Calculated properties

compound & symmetry & system & functional & remark & result & measured \\
\hline
Pd2GeSi & P21/m, No. 11 & (001) slab, thickness t = 18.9 Å & MACE-MPA-0 (machine-learned potential) & - & specific surface energy 1.05 J m-2 & - \\
MnO2 & Cmcm & - & r²SCAN+U & - & ρ 4.74 g cm⁻³; signed distance to the hull of all other phases (positive above) 220 meV per atom & MnO2 (phase not stated): density 5.03 g/cm³ (given as specific gravity) \\
ZrSiC2 & P63mc, No. 186 & - & PET-OMAD-S (machine-learned potential) & - & elastic stiffness coefficient c44 30.25 GPa; ν_VRH 0.343; isotropic aggregate VP 7.231 km/s; polycrystalline transverse sound velocity 3.536 km/s; Debye temperature (elastic) 499.9 K & - \\
InHfS2 & R-3m & wavelength: 633, thickness: 10 & GGA-PBEsol & - & lowest principal plasma energy 1.71 eV; photon-energy span of the optically clear window above the lowest-lying plasmon mode 0.00 eV; R(633 nm) 27 %; plasmonic figure of merit −ε′/ε″ at 633 nm 0.00; lightness L* 67; color coordinate a* -9 & - \\
KNbO2 & R-3m, No. 166 & - & r2SCAN meta-GGA & - & ρ 5.36 g cm⁻³; signed distance to the hull of all other phases (positive above) 35 meV per atom; E_coh 5.55 eV per atom & - \\
SrAuCl & P4/nmm, No. 129 & - & r²SCAN+rVV10 & - & net magnetic moment μ 0.00 μ_B/atom & - \\
ScGaN2 & P3m1, No. 156 & - & DFT-LDA & - & average volume per atom 12.5 Å³/atom & - \\
MnSnF4 & Fdd2, No. 43 & - & r²SCAN+U+rVV10 & - & maximum altermagnetic spin splitting 0.23 eV; mean altermagnetic spin-splitting energy ⟨ΔE⟩ 0.044 eV; energy of the lowest non-altermagnetic order relative to the lowest altermagnetic order 2.9 meV per magnetic atom & - \\
In4Ga2P3As3 & Cm & - & PBEsol+D3(BJ) & - & computed bandgap energy 0.17 eV & - \\
CaC8O & Pmmm, No. 47 & - & r²SCAN+rVV10 & the magnetic order is undecided & site magnetic moment (max.) 0.06 μB; net magnetization 0.01 T; magnitude of the spin polarization at the Fermi level 57 %; ferromagnetic stabilization energy relative to the lowest competing magnetic order 0.0 meV per magnetic atom & - \\
Pb3(PF6)F5 & Amm2, No. 38 & - & r²SCAN+rVV10 & - & ρ 6.74 g cm⁻³; signed distance to the hull of all other phases (positive above) 2 meV per atom; E_coh 4.24 eV per atom & - \\
Li2CoO3 & Fddd & - & HSE06 hybrid DFT & - & net magnetic moment μ 0.08 μ_B/atom & - \\
AgSn3SbTe5 & R3m, No. 160 & - & r²SCAN+rVV10 & - & signed distance to the hull of all other phases (positive above) 17 meV per atom & - \\
MgCuSn & P4/nmm, No. 129 & - & r2SCAN meta-GGA & - & ρ 5.92 g cm⁻³; signed distance to the hull of all other phases (positive above) 58 meV per atom; E_coh 3.09 eV per atom; N(EF) 0.27 per eV per atom & - \\
RbKTe2 & P63/mmc, No. 194 & - & DD-RSH-CAM with spin-orbit coupling & - & computed bandgap energy 2.01 eV & - \\
Sc5GaN6 & P-62m, No. 189 & - & GGA-PBEsol & doubtful & εs 72.8 & - \\
hafnium (Hf) & Fm-3m, No. 225 & - & PET-OMAD-S (machine-learned potential) & - & average volume per atom 21.6 Å³/atom & Hf (P63/mmc): volume 22.38 Å³/atom (diffraction) \\
lanthanum oxytelluride (La2O2Te) & I4/mmm, No. 139 & temperature: 300, bands: hse06, carriers: holes, doping: 19 & strained cells' stresses (r²SCAN) & - & P-wave modulus M as provided to AMSET 119 GPa & - \\
C15 NbCr2 & Fd-3m, No. 227 & neutral antisite Nb on the Cr sublattice, Cr-rich limit, 24-atom supercell & GGA-PBEsol & - & ΔEf 0.83 eV & - \\
ZrHfC2 & P4/mmm, No. 123 & cell parameters taken from ZrTaC2 & GGA-PBEsol & - & bulk modulus 308 GPa & - \\
Hf2VN3 & P-3m1, No. 164 & - & GGA-PBEsol & doubtful & bulk modulus 292 GPa & - \\
AgPbBiFe2S6 & Imm2 & - & r2SCAN meta-GGA & - & site magnetic moment (max.) 3.46 μB; net magnetization 0.00 T; ferromagnetic stabilization energy relative to the lowest competing magnetic order -408 meV per magnetic atom & - \\
InAlN2 & R3m, No. 160 & - & PET-OMAD-S (machine-learned potential) & - & average volume per atom 12.9 Å³/atom & - \\
Cs2In3 & I4/mmm, No. 139 & - & r²SCAN+rVV10 & - & average volume per atom 39.4 Å³/atom & Cs2In3 (I-4m2): volume 39.42 Å³/atom (diffraction) \\
BaSbAs & Cmmm, No. 65 & - & r²SCAN+rVV10 & - & average volume per atom 31.7 Å³/atom & - \\
gallium(III) phosphide (GaP) & - & - & RPBE+D3 & - & hole conductivity effective mass (directional harmonic mean) 0.206 m0 & hole mass 0.6 m_e (single value) \\
ZrMoC2 & P63/mmc & - & r2SCAN meta-GGA & - & formation energy per atom -0.59 eV per atom & - \\
monoclinic gallium(II) telluride & C2/m, No. 12 & atomically thin sheet, N = 2 layers & r²SCAN+D3(BJ) & doubtful: it includes the strain energy of another functional's geometry & cleaving energy 0.47 J m-2 & - \\
rock-salt lanthanum monotelluride & Fm-3m, No. 225 & - & PBE+D3(BJ) & - & average DOS within approximately ±0.2 eV of the Fermi level 0.682 states/eV per atom; average electron speed at the Fermi level 6.524 10⁵ m/s & - \\
ScAlN2 & P3m1, No. 156 & biaxially strained by -1.2% in the (0001) plane & GGA-PBEsol & - & strain along the (0001) plane normal 1.664 % & - \\
CdSnSiO5 & C2/c & - & a calculation of effective masses (r²SCAN on HSE06's structure, without spin-orbit coupling) & - & mean hole effective mass mh* 4.79 m0; electron effective mass for density of states calculations 0.34 m0; effective electron mass mn* in the direction of lowest mass 0.31 m0; largest principal value of the conduction-band effective mass tensor 0.38 m0; CB to CB+1 separation ΔE at the CBM k-point 3.31 eV; hole density-of-states effective mass 9.50 m0 & - \\
Pt2Ni2GeSi3 & Pm & -0.8% biaxial strain in the (001) plane & GGA-PBEsol & - & average DOS within approximately ±0.2 eV of the Fermi level 0.350 states/eV per atom; strain-induced change in total energy 1.617 meV per atom; direction-averaged in-plane stress σip (positive for tension) -2.267 GPa & - \\